* tetragonal AlKPo$_{2}$ in I4/mcm: HSE06 calculated minimum direct band gap 2.02 eV
* α-TiO in C2/m: r²SCAN G 122 GPa, elastic modulus (E) 306 GPa
* rhombohedral YKS$_{2}$ in R$\bar{3}$m: PBE0@PBE calculated direct gap E$_{g}$,dir 4.851 eV
* K2AuSb in P63/mmc: r2SCAN+rVV10 crystallographic density D$_{x}$ 5.36 g cm⁻³, formation energy with respect to competing phases 114 meV atom⁻¹, cohesive energy (E$_{coh}$) 2.58 eV/atom, total DOS at the Fermi energy 0.03 per eV per atom
* orthorhombic Zn$_{2}$SbBF$_{4}$ in P2$_{1}$2$_{1}$2$_{1}$: r2SCAN+rVV10 E$_{form}$ -2.0 eV/atom
* rhombohedral AlScMgO$_{4}$ in R3m: HSE06 calculated minimum direct band gap 6.12 eV
* orthorhombic Zr$_{2}$NaTe$_{6}$ in Pmm2: r2SCAN+rVV10 flat-surface absorptance averaged over the solar spectrum 58 %, LSPR quality factor −ε′/ε″ (λ = 633 nm) 0.00, reflectance at 633 nm 34 %
* trigonal AlSrSiF in P3m1: r²SCAN crystallographic density D$_{x}$ 3.28 g cm⁻³, formation energy with respect to competing phases 127 meV atom⁻¹, cohesive energy (E$_{coh}$) 4.42 eV/atom
* HInO2 in Pmn21: GW (G₀W₀@PBE) calculated direct gap E$_{g}$,dir 3.018 eV; vs measured: optical gap = 3.7 eV (at an unstated temperature, by diffuse reflectance, on a powder)
* Ni6PGaSn in P-6: LDA volume per atom 12 A^3/atom
* {Lu$_{12}$}[Al$_{8}$](Al$_{6}$Ga$_{6}$)O$_{48}$ (dopant: Ce): ΔSCF with PBEsol luminescence photon energy ħω_em 2.659 eV
* Tl3SeCl in R3c: r2SCAN+rVV10 magnetic moment per atom 0.0 μB/atom
* Mg6SbP2 in Immm: r²SCAN flat-surface absorptance averaged over the solar spectrum 51 %, LSPR quality factor −ε′/ε″ (λ = 532 nm) 0.00, reflectance at 532 nm 43 %, visible light transmission (VLT) at 10 nm film thickness 59 %, reflectance contrast between polarisations at 532 nm 59 points
* tetragonal EuBaO$_{2}$ in P4/nmm: r²SCAN volume per atom 19 A^3/atom
* ThBiSb in I4/mmm: isotropic Eliashberg theory in r2SCAN T$_{c}$ obtained from the isotropic Eliashberg equations with the r²SCAN functional 0.0 K
* Lu2Si2O7 in Fd-3m: r²SCAN optical permittivity ε$_{opt}$ 3.82, frequency of the lowest Γ-point optical mode 43 1/cm, max. Gamma-point phonon frequency (incl. LO/TO splitting) 811 1/cm, mean infrared-active phonon frequency 190 1/cm
* orthorhombic PdCs$_{2}$I$_{4}$Br$_{2}$ in Imm2: r2SCAN+rVV10 crystallographic density D$_{x}$ 5.09 g cm⁻³, formation energy with respect to competing phases 15 meV atom⁻¹, cohesive energy (E$_{coh}$) 2.66 eV/atom
* ScIn3Br6 in R-3, gap: HSE06, wavelength: 589, thickness: 500: r²SCAN calculated Kane energy at the minimum direct band gap 0.00 eV
* orthorhombic TiZrSi$_{4}$ in F222, (110)-oriented surface, 4.3 Å thick film: LDA (remark: doubtful: it includes the strain energy of another functional's geometry) specific surface energy 2.1 J/m²
* trigonal HgMg$_{2}$F$_{6}$ in P$\bar{3}$1m: r²SCAN volume per atom 13 A^3/atom
* orthorhombic AuCsO$_{2}$ in Cmcm: r²SCAN crystallographic density D$_{x}$ 6.09 g cm⁻³, cohesive energy (E$_{coh}$) 3.34 eV/atom
* tetragonal BiCrSr in P4/nmm: r²SCAN volume per atom 29 A^3/atom
* rhombohedral BiTlS$_{2}$ in R$\bar{3}$m: GLLB-SC CBM effective mass 0.20 m_0
* orthorhombic Zr$_{2}$CsTe$_{6}$ in Immm: r2SCAN+rVV10, for the best-conducting or the mean polarisation photon energy at which the imaginary part of the interband dielectric function reaches 1 (highest-conductivity polarization or polarization average) 1.04 eV, lowest plasmon resonance energy (max-conductivity or avg. polarization) 12.20 eV
* tetragonal HfSiS in P4/nmm: r²SCAN e-ph-limited resistivity at 300 K, minimised over current direction 12.13 μΩ cm, resistivity anisotropy ρ$_{max}$/ρ$_{min}$ 6.68, phonon-limited resistivity at 77 K from the Ziman formula (r2SCAN) 1.62 μΩ cm, phonon-limited temperature coefficient of resistivity α (r2SCAN, 300 K) 0.41 % per K, τ$_{Drude}$ (300 K, r2SCAN) 37.3 fs, r2SCAN plasma frequency 2.78 eV
* scheelite-type ReAgO$_{4}$: r²SCAN (remark: doubtful) calculated direct gap E$_{g}$,dir 2.334 eV
* GdNb4C5 in R-3m: r²SCAN max. atomic moment 6.91 Bohr magnetons, net magnetization 0.67 T, spin polarization ratio at the Fermi energy (absolute value) 2 %, energy of the lowest non-ferromagnetic order relative to the ferromagnetic state 6 meV per magnetic atom
* fcc Cu: PBEsol mean distance to the closest neighbouring atom 2.523 Å, length of lattice vector a 3.568 Å, ⟨d⟩ from the Cu site to its 12 NNs 2.523 Å; vs measured: a = 3.607 Å (fcc, X-ray diffraction)
* orthorhombic WRb$_{2}$O$_{4}$ in Fddd: r2SCAN, of the electrons alone, at long wavelengths refractive index (RI) 1.554, birefringence magnitude 0.016
* monoclinic GaBS$_{3}$ in Cc: HSEsol magnetic moment per atom 0.0 μB/atom
* rhombohedral WSSe in R3m, 2D form, 1-layer: PET-OMAD-S+D3(BJ) (machine-learned potential) cleaving energy 0.9 J/m²
* cubic La$_{4}$AsP$_{3}$ in Pm$\bar{3}$m: PET-OMAD-S (machine-learned potential) bulk modulus K 61 GPa